Calculated properties

r²SCAN+rVV10 gives Tl5S2I (I4/mcm, tetragonal) an E_above_hull of 18 meV/atom, a crystal binding energy relative to isolated atoms of 2.90 eV per atom, a D_calc of 8.25 g cm⁻³ and a ΔHf (incl. SOC) of -0.400 eV per atom.
r2SCAN gives BaMg2Zn6 (Immm) a formation energy from the elements of -0.13 eV per atom.
r2SCAN gives NbCo4Au (F-43m, cubic) an electric field gradient Vzz at Nb of 0.00 ×10²¹ V/m², an electric field gradient Vzz at Co of -4.30 ×10²¹ V/m², an asymmetry parameter of the electric field gradient at Co of 0.00, a magnitude of CQ(Co) of 43.7 MHz, a frequency of the uppermost Co NQR line of 9.37 MHz and an electric field gradient Vzz at Au of 0.00 ×10²¹ V/m².
r²SCAN+rVV10 predicts that a film of cubic niobium-germanium (111) on hexagonal ruthenium (0001) has a work of separation of 4.36 J/m², a shortest distance across the interface of 2.47 Å and an interfacial contact potential of -1.48 eV.
r²SCAN+U predicts that FeInTeO6 (P42nm, tetragonal) has a n(Fe 3d) per atom summed over filled states of 5.6, a band center ε_3d − E_VBM of occupied Fe states of -5.88 eV, a n(In 5s) per atom summed over filled states of 0.5, a band center ε_5s − E_VBM of occupied In states of -5.47 eV, a n(In 5p) per atom summed over filled states of 0.7 and a band center ε_5p − E_VBM of occupied In states of -3.85 eV.
Measurements on unstrained Ga2SeTe2 (defect zincblende with ordered vacancy planes, F-43m) find a band gap of 1.22 eV (optical transmission and reflectance). HSE06 predicts that Ga2SeTe2 (Imm2, orthorhombic) (+3% biaxial strain in the (001) plane, other dimensions held) has a calculated direct band gap of 1.798 eV.
r2SCAN gives NdPdSn (P-62m, hexagonal) a worst-axis ρ0λ of 45.5 ×10⁻¹⁶ Ω m².
r²SCAN+U gives CoV5O12 (P1, triclinic) an electric field gradient Vzz at Co of 8.69 ×10²¹ V/m², an asymmetry parameter of the electric field gradient at Co of 0.30, a magnitude of CQ(Co) of 88.3 MHz and a frequency of the uppermost Co NQR line of 18.7 MHz.